Simulation summary

Ca8AgAl2 (space group Immm) was studied in r²SCAN, where its mean atoms-in-molecules (AIM) basin volume for Ca equals 19.7 Å³, its mean atoms-in-molecules (AIM) basin volume for Ag equals 61.5 Å³ and its mean atoms-in-molecules (AIM) basin volume for Al equals 65.3 Å³.

Ga$_{5}$N$_{2}$As$_{2}$Sb (space group R3m) was studied in HSE06 (remark: doubtful: it includes the strain energy of another functional's geometry), where its formation energy from the elements equals 0.0 eV atom⁻¹.

RbSm$_{2}$CuS$_{4}$ (space group Cmcm) (at a temperature of 300 K) was studied in r²SCAN, where its κ$_{L}$ along a in a single 100 nm grain equals 2.8 W/m·K, its phonon thermal conductivity in the b direction inside one 100 nm grain equals 1.3 W/m·K and its κ$_{L}$ along c in a single 100 nm grain equals 1.5 W/m·K.

Within r²SCAN, NiRh$_{4}$Ir$_{7}$ (space group P$\bar{1}$) is found to have a N(E$_{F}$) with SOC of 1.18 per eV per atom and an atomisation energy per atom including spin-orbit effects of 5.85 eV atom⁻¹.

Within r²SCAN, Pt$_{4}$Si$_{7}$ (space group P$\bar{4}$3m) is found to have a density of 8.78 g cm⁻³, a cohesive energy per atom of 5.47 eV atom⁻¹ and a D(E$_{F}$) of 0.272 per eV per atom.

Within r²SCAN, Fe$_{3}$Rh$_{2}$Pd (space group P4/mmm) is found to have a small-sphere absorption in water over the 400–700 nm range of 11 μm²/μm³ and a small-sphere absorption in water over the 700–1350 nm range of 5.4 μm²/μm³.

A Cl atom occupying an O lattice site (Cl$_\text{O}$) in AgNCO (space group Cmcm) (25% Cl doping) was studied in HSE06+D3(BJ), where its calculated largest energy gap near the Fermi level equals 3.669 eV and its calculated electronic gap between occupied and empty levels equals 0.000 eV. As measured, undoped AgNCO (Cmcm) has an optical gap of 4.0 eV (optical).

La$_{2}$S$_{3}$ (space group C2/c) was studied in r²SCAN, where its calculated bandgap equals 2.4 eV. When La2S3 (phase not stated) is measured, the band gap is 2.7 eV.